Simulation summary

compound	space group	system	method	bulk modulus [GPa]	measured
Cs2SICl3Br2	Fmm2	-	DFT (PBEsol)	11	-
TiNiSn	F-43m	on the lattice of ZrNiSn	BLYP	68	unstrained TiNiSn (F-43m): bulk modulus = 124.9 GPa
V4FePt5	P4/mmm	-	r2SCAN meta-GGA	253	-
ZnCoS2	I-42d	-	r2SCAN+rVV10	79	-
boron nitride (BN)	F-43m	-	revPBE	362	bulk modulus = 400 GPa (zinc blende, 300 K)
K3NbO2SeS	Cm	-	r2SCAN meta-GGA	16	-
Sc3Ag2Al7	R-3m	-	r2SCAN meta-GGA	98	-